Simulation summary

Crystal	Symmetry	Functional	Calculated bandgap [eV]	experimental value
RaSrCrTaO$_6$	F$\bar{4}$3m, no. 216	DFT (r2SCAN)	2.25	-
Cu$_3$Sn	P6$_3$/mmc, no. 194	DFT (LDA)	0.00	Cu3Sn (Cmcm): band gap 0 eV (metallic, no gap)
MoSeTe	P63mc	HSE06@PBE	1.10	-
WRuRhAl	P4mm, no. 99	r²SCAN+rVV10	0.00	-